Calculated properties

Compound & Space group & System & Theory & Result & experiment \\
\hline
L12 NbRh3 & - & in the unit cell of HfRh3 & PBE+SOC & density of states within about 0.2 eV of the Fermi level 0.640 states/eV per atom; mean Fermi velocity 4.750 10⁵ m/s & - \\
niobium-doped WSe2 with a dopant concentration of 10^20.65 cm⁻³, annealed at 775 °C after growth at 1100 °C, an anion share of 0.55 and a hydrogen partial pressure of 10^−3 bar & - & - & HSE06 defect energies in mass action & log10 of the holes per cm³ 20.65; log10 of the solubility per cm³ 21.03; supersaturation -0.260 eV & - \\
ordered Cd0.25Zn0.75S & P3m1, trigonal & - & DFT-LDA & theoretical widest gap near the Fermi level 1.254 eV; theoretical gap between filled and empty levels 1.254 eV & Cd0.25Zn0.75S (alloy, P63mc): band gap = 3.2 eV (film, optical absorption) \\
CrTi3N4 & Pm-3m & - & r2SCAN meta-GGA & density 5.59 g/cm³; energy above competing phases 20 meV/atom; cohesive energy 6.24 eV/atom; states at Fermi level 0.38 per eV per atom & - \\
Ag3VSe4 & I-43m, cubic & - & r2SCAN meta-GGA & volume 21.2 Å³/atom & - \\
ordered Mg0.5Zn0.5O & R-3m, rhombohedral & biaxially strained by +1.5% in the (0001) plane & DFT (PBEsol) & strain normal to the (0001) plane -0.924 % & - \\
AgI & Fm-3m & - & GFN1-xTB (tight binding) & theoretical band gap 1.70 eV & AgI (wurtzite, P63mc): band gap = 2.8 eV (300 K) \\
Ti2Fe3Sn & P-3m1 & - & r2SCAN meta-GGA & volume 14.5 Å³/atom & - \\
CoTe2O5 & P-421m, tetragonal & - & r2SCAN+U & largest atomic moment 2.53 μB; magnetisation 0.00 T; lead of parallel spins over the best other order -6 meV per magnetic atom & - \\
NaGe2 & P-3m1, trigonal & - & DFT-LDA & bulk modulus 37 GPa & - \\
CsTaO3 (cesium tantalate) & Fd-3m, cubic & - & HSE06 hybrid DFT & theoretical band gap 4.57 eV & - \\
Li2CrP2 & P63/mmc, hexagonal & - & r2SCAN meta-GGA & net magnetic moment 0.00 μB/atom & - \\
Fe2RhP & I-4, tetragonal & - & r2SCAN meta-GGA & largest atomic moment 2.91 μB; magnetisation 1.32 T; size of the spin polarisation at Fermi level 48 %; lead of parallel spins over the best other order 17.3 meV per magnetic atom & - \\
ZrIrBi & F-43m, cubic & - & r2SCAN+D4 & density 12.32 g/cm³; energy above competing phases -145 meV/atom & - \\
Rb2KInF6 & R3, rhombohedral & - & HSE06 hybrid DFT & theoretical band gap 7.44 eV & - \\
GeC (germanium carbide) & R3m, rhombohedral & neutral v(Ge) (site 4 of 5), 30-atom supercell & DFT (PBEsol) & mean outward shift of the defect site's first shell of neighbours 0.173 Å; largest shift of a host atom 0.182 Å & - \\